First-principles data

According to DFT-r2SCAN, the (11-22) surface plane of Gd2Ni3Si (P63/mmc) has an E_surf of 1.46 J m⁻².
At the DFT-r2SCAN level, Y6Cu5Au (Cmmm) shows a dip position in the reflection spectrum of 400 nm and a reflectance at the dip minimum of 29 %.
According to DFT-r2SCAN, Cs4CdBi2 (R-3m) has a net spin moment of 0.00 μ_B/atom.
At the r2SCAN+rVV10 with HSE06 band edges level, a Se vacancy (V_Se) in Ag2Ga2TeSe3 (C2) (site 4c at 0.25 0.23 0.29, in the growth that favours it most) shows a ΔEf(q = +2) with the Fermi energy at the VBM of 1.16 eV, a ΔEf(q = +1) with the Fermi energy at the VBM of 2.15 eV, a ΔEf(q = 0) with the Fermi energy at the VBM of 1.55 eV, a ΔEf(q = -1) with the Fermi energy at the VBM of 2.60 eV and a ΔEf(q = -2) with the Fermi energy at the VBM of 4.00 eV.
According to DFT-r2SCAN, the Nb 3d core level of SrNb4O6 (P4/mmm) (reference: niobium, in space group 229) has a Fermi-referenced EB of 204.24 eV, a binding energy shift ΔEB of 1.94 eV, a core-level shift in the initial-state approximation of 2.01 eV and a BE shift due to core-hole screening of -0.08 eV.
According to DFT (LDA), NiCu4Al5 (P4/mmm) (remark: doubtful: it includes the strain energy of another functional's geometry) has a formation energy per atom of -0.30 eV/atom.
According to DFT-PBEsol, RbSnInBr4Cl2 (C2) (-0.8% biaxial strain in the (001) plane) has a direction-averaged optical dielectric constant of 3.413 and a mean long-wavelength refractive index of 1.847.
At the DFT-r2SCAN level, BaGa2Si2 (Cmcm) shows a Si–Si nearest-neighbor distance of 2.41 Å, a NN Ga–Si separation of 2.51 Å and a NN Ba–Si separation of 3.30 Å.
At the r2SCAN+U level, Lu2CuPo2O6(SO4)2 (P-1) shows an absolute difference between majority- and minority-spin VBM energies of 0.36 eV and an opposite-spin conduction band edge above the CBM of 1.53 eV.
According to r2SCAN+SOC, p-type carriers in Ba2Ca2BiSbS (I4mm) (remark: The undoped crystal's own electrons and holes change the coefficient by 10 μV/K or more up to 10¹⁸ per cm³ at 600 K and up to 10¹⁹ at 900 K, and the second set's often at heavier doping and lower temperature too. Those values hang on the gap, and on giving electrons and holes the same relaxation time. r2SCAN usually makes a gap too narrow. HSE06 gives these bands a gap of 0.56 eV) has a Seebeck coefficient (1e+18 cm⁻³ doping, 300 K) of 398 μV/K, a Seebeck coefficient (1e+19 cm⁻³ doping, 300 K) of 211 μV/K, a Seebeck coefficient (1e+20 cm⁻³ doping, 300 K) of 72 μV/K and a Seebeck coefficient (1e+21 cm⁻³ doping, 300 K) of 16 μV/K.
According to DFT-r2SCAN, CsVO3 (Pbcm) (at 300 K) has a median vg of heat-carrying phonons along the direction of lowest κ of 1.2 km s⁻¹ and a median relaxation time τ of the heat carriers in the most thermally resistive direction of 2.1 ps.
At the LDA+SOC level, MnPtCu2 (P4/mmm) (at 2.5 GPa) shows a D(E) averaged from about 0.2 eV below to about 0.2 eV above EF of 0.520 states/eV per atom, a maximum site-projected spin moment of 3.654 μ_B and a maximum absolute site-resolved orbital moment m_orb of 0.047 μ_B.
According to r2SCAN with HSE06 band edges, an Al self-interstitial (Al_i) in grossite (CaAl4O7) (in the growth that favours it most) (remark: further charges may be stable) has a defect formation energy at mid-gap of 0.01 eV.
At the DFT-HSE06 level, F incorporated on the N site (F_N) in melt-quenched amorphous Hf18.18Si18.18O45.45N18.18 (remark: this method missed its lab check in oxides; a learned potential made the glass; only 2 of 6 sites gave a value) shows a site-to-site standard deviation of the vertical transition level (+1 → 0) relative to the valence band maximum of 0.10 eV.
At the DFT-r2SCAN level, V12RhSi3 (Pmmm) shows an electric field gradient Vzz at Rh of -2.68 ×10²¹ V/m² and a Rh quadrupolar asymmetry parameter ηQ of 0.27.
At the r2SCAN and HSE06 level, YbTaO4 (C2/c) shows a static relative permittivity of 18.2.
At the r2SCAN+rVV10 shifted to the HSE06 gap level, KTl5Br6 (C2/m) shows a photon energy at which the direct absorption coefficient reaches 1 μm⁻¹ of 3.23 eV, a calculated onset–gap separation (E_onset − E_gap) of 0.05 eV, a photon energy at which the direct absorption coefficient reaches 10 μm⁻¹ of 3.91 eV, a 589 nm absorption coefficient due to k-conserving transitions of 0.00 per μm and an ideal solar conversion efficiency of a 0.5 micron thick PV cell without phonon-assisted absorption of 2.6 %.
At the r2SCAN+rVV10 level, BaSr2CaSe4 (P2/m) shows an effective mass mn* for electrons 2° away from [10−1] of 0.44 m_e and an electron effective mass perpendicular to that direction of 0.41 m_e.
According to DFT-r2SCAN, ZnMoO4 (P21/c) has an energy above the ground-state hull of 0.0 meV atom⁻¹, a cohesive energy per atom of 5.06 eV/atom and a ρ of 4.47 g/cc. Experimentally, ZnMoO4 (P-1) has a density of 4.34 g/cm³.
According to DFT-PBEsol, TlCoCl3 (P63/mmc) (spins parallel) has a length of lattice vector a of 6.768 Å, a cell length c of 5.679 Å, a ρ of 5.450 g/cc and an average nearest-neighbour interatomic distance of 2.576 Å. Experimentally, TlCoCl3 (P63/mmc) has a = 6.907, c = 5.981 Å (X-ray powder photographs).
At the r2SCAN+U+rVV10 level, CsCoCl3 (P63/mmc) (at 300 K) shows a frequency below which phonons contribute 50% of κL of 49 cm-1 and a frequency below which phonons contribute 90% of κL of 158 cm-1.
At the r2SCAN+rVV10 level, SnBi (P4/nmm) shows a density of states at the Fermi level with spin-orbit coupling of 0.40 per eV per atom.
At the DFT-r2SCAN level, Sc4Rh2Ga (R-3m) shows a reflectance at 450 nm of 40 %, a reflectance at 550 nm of 41 %, a reflectance at 633 nm of 51 % and a reflectance at 650 nm of 51 %.
At the r2SCAN+rVV10 and r2SCAN level, NH4AsO2 (P21/c) shows a conduction-band Fröhlich electron–phonon coupling constant of 3.09, an Eb (electron polaron) of 229 meV, an electron-polaron mass m_pol of 2.5 m_e, a hole Fröhlich parameter αh of 4.57, a stabilisation energy of the hole polaron of 340 meV and an average longitudinal optical (LO) phonon energy of 71 meV.